Ba3Y2H12 [P4/mbm] / HSE06 / theoretical band gap 3.21 eV
Y2Sc [Cmcm] / HISS / theoretical band gap 0.00 eV
AlGaNP [P1], +2.25% uniaxial strain along [100] / mBEEF / theoretical band gap 0.00 eV
MoRhPt2Al4 [P4mm] / r2SCAN / theoretical band gap 0.00 eV
Ga2Al4As5P [P3m1] / LDA / theoretical band gap 1.00 eV
Bi2InO4F (010) surface [C2/m], film thickness 8.5 Å / PBEsol / theoretical band gap 1.53 eV
Zn3In2O6 [R3m] / r2SCAN0 / theoretical band gap 3.32 eV [observed: Zn3In2O6 (lamellar, wurtzite-type ZnO slabs interspersed with InO3 lamella, R-3m): band gap = 2.6 eV]
BeGeN2 [P-4m2] / HSE06 / theoretical band gap 4.34 eV [observed: BeGeN2 (Pmc21): band gap = 4.9 eV (powder, diffuse reflectance)]